Calculated properties

| Crystal | Symmetry | System | expt. | Functional | Remark | Result |
|---|---|---|---|---|---|---|
| NiTeSe | Cm | - | - | r²SCAN+rVV10 | - | lightness in the CIE L*a*b* color space 81; a* value -1; CIE 1976 b* coordinate 4; C* 4 |
| tungsten monophosphide | P6̄m2 | - | - | r2SCAN | - | density of states at the Fermi level with spin-orbit coupling 0.37 per eV per atom; E_coh with spin-orbit coupling 5.88 eV atom⁻¹ |
| MnZrF₈ | C2 | - | - | r²SCAN+U | - | V_avg (vs. Li, lower cutoff 1.5 V) 3.42 V; lithium storage capacity with a lower cutoff voltage of 1.5 V 360 mAh/g; volume change on Li uptake down to 1.5 V 8 % |
| ordered Cd₀.₅Hg₀.₂₅Zn₀.₂₅S | Pm | (001) biaxial strain, ε = +3% | - | PBEsol | - | electron band mass 0.09 m₀ |
| TlIrCl₆ | R3̄m | - | - | r²SCAN+rVV10 | - | heat of formation -0.79 eV atom⁻¹ |
| orthorhombic Ba₅Sb₄(001)/orthorhombic GaO₂H(100) heterostructure | - | - | - | r²SCAN+rVV10 with HSE06 band edges | - | Ev(Ba₅Sb₄) - Ev(GaO₂H) 4.89 eV; Ec(Ba₅Sb₄) - Ec(GaO₂H) 0.08 eV |
| Ti₅PtSb₂ | I4/mcm | - | - | r2SCAN | - | density of states at the Fermi level with spin-orbit coupling 0.79 per eV per atom |
| YCrO4 | I41/a | - | - | r²SCAN+U | - | average QTAIM atomic volume of Y 11.9 Å^3; average QTAIM atomic volume of Cr 7.1 Å^3; average QTAIM atomic volume of O 12.8 Å^3 |
| C₅P₄ | R3c | external pressure of 0.5 GPa | - | HSE06+D3(BJ) | - | lowest optical phonon frequency at Γ (imaginary shown as negative) 40.14 1/cm |
| Sr₃Au₄Sb₄ | Immm | - | - | r²SCAN+rVV10 | - | imaginary part of the interband dielectric function at 0.5 eV 29; imaginary part of the interband dielectric function at 0.75 eV 36; imaginary part of the interband dielectric function at 1 eV 22; imaginary part of the interband dielectric function at 1.25 eV 12; imaginary part of the interband dielectric function at 1.5 eV 11; imaginary part of the interband dielectric function at 2 eV 16 |
| C₉H₁₁NO₃S | P2₁/m | - | - | r²SCAN+rVV10 | - | effective hole mass parallel to b 12 m₀; hole effective mass mh* at 8° from the (001) normal 20 m₀ |
| Sc₃AlO₆ | R3̄ | - | - | r2SCAN | - | heat of formation -3.72 eV atom⁻¹ |
| Hf₃SnO₈ | P1̄ | - | - | r2SCAN | - | shear modulus G 84 GPa; E 221 GPa |
| Ti₃TaC₂N₂ | R3̄m | - | - | r2SCAN | - | heat of formation -1.41 eV atom⁻¹ |
| Pb₃HfO₈ | C2/m | - | - | HSE06 | - | heat of formation -1.44 eV atom⁻¹ |
| Cd₂BeO₃ | Cmc2₁ | substitutional N on the O site, 8b (0.14, 0.19, 0.55) | - | r²SCAN with HSE06 band edges | - | (+1/0) level relative to the valence band maximum 0.93 eV; (+1/0) level's depth below the conduction band minimum 1.22 eV; (0/-1) level relative to the valence band maximum 1.66 eV; (0/-1) level's depth below the conduction band minimum 0.49 eV |
| Fe₂AlB₂ | P4/mbm | (100) surface, 8.3-Å-thick slab | bulk Fe2AlB2 (Cmmm): band gap = 0 eV (metallic, no gap) | HSE06 | - | calculated band gap Eg 0.00 eV |
| Sr₂Zn₂OSe₂F₂ | I4/mmm | - | - | r2SCAN | - | electron band mass 0.36 m₀ |
| Rb₄SrBr₆ | R3̄c | - | - | r²SCAN+rVV10 | - | electron band mass 0.38 m₀ |
| ordered Hf₀.₇₅Zr₀.₂₅Sb₀.₅P₀.₅ | P3m1 | - | - | r2SCAN | - | resistivity × MFP, worst axis 52.2 ×10⁻¹⁶ Ω m² |
| KCaAl₂F₉ | C222₁ | - | - | r2SCAN | - | average net Bader charge per K atom 0.92 e; average net Bader charge per Ca atom 1.71 e; average net Bader charge per Al atom 2.64 e; average net Bader charge per F atom -0.88 e |
| ordered Ga₀.₄Al₀.₆As₀.₆Sb₀.₄ | Imm2 | (001) biaxial strain, ε = +1.5% | - | DSH | - | calculated band gap Eg 1.47 eV |
| Ru₂CuSn | P3 | - | - | r2SCAN | - | heat of formation 0.03 eV atom⁻¹ |
| La6Sb4O12Te3 | Fd-3m | - | - | r2SCAN | - | dE_g/dP -50.3 meV/GPa; calculated band gap volume deformation potential 4.25 eV; calculated direct-gap volume deformation potential aV 4.25 eV; bulk modulus (K) 84.6 GPa |
| Li₂CeTmSe₄ | P2/m | - | - | r2SCAN | - | site-projected moment m(Ce), neglecting Tm-4f moments 1.01 μB |
| ordered AlAs₀.₇₅Sb₀.₂₅ | P3m1 | lattice fixed to that of Ga₄As₃Sb | - | PBEsol | - | lowest optical phonon frequency at Γ (imaginary shown as negative) 43.60 1/cm |
| Fe₆CoPd₅ | Immm | - | - | r2SCAN | - | Co magnetic moment 1.90 μB |
| CrThS3 | Pnma | at 300 K | - | r2SCAN | - | phonon frequency at 50% of cumulative κ_lat (grain size 100 nm) 48 1/cm; phonon frequency at 90% of cumulative κ_lat (grain size 100 nm) 236 1/cm |
| amorphous Cu43Al28Ta20Zr9 | - | - | - | r2SCAN | a learned potential made the glass | mass density ρm 8.749 g/cm^3; average CN 12.117; avg. bond length 2.763 Å; ΔE_form -0.107 eV atom⁻¹ |
| Li2CdSiO4 | Pnma | at 300 K | - | r2SCAN | - | median mean free path of heat carriers 60 nm; median group velocity of heat-carrying phonons 2.7 km/s; median τ of heat-carrying phonons 25 ps |
| BiAs2S4 | P1 | - | - | r²SCAN+rVV10 | - | Bi phonon band center 71 1/cm; As phonon band center 157 1/cm; S phonon band center 216 1/cm |
| barium yttrium oxide | Fd3̄m | - | - | r2SCAN | - | αe 2.11; stabilisation energy of the electron polaron 137 meV; electron polaron mass 0.72 m₀; Frohlich coupling strength for holes 3.77; hole polaron binding energy 252 meV; hole polaron effective mass 3.6 m₀ |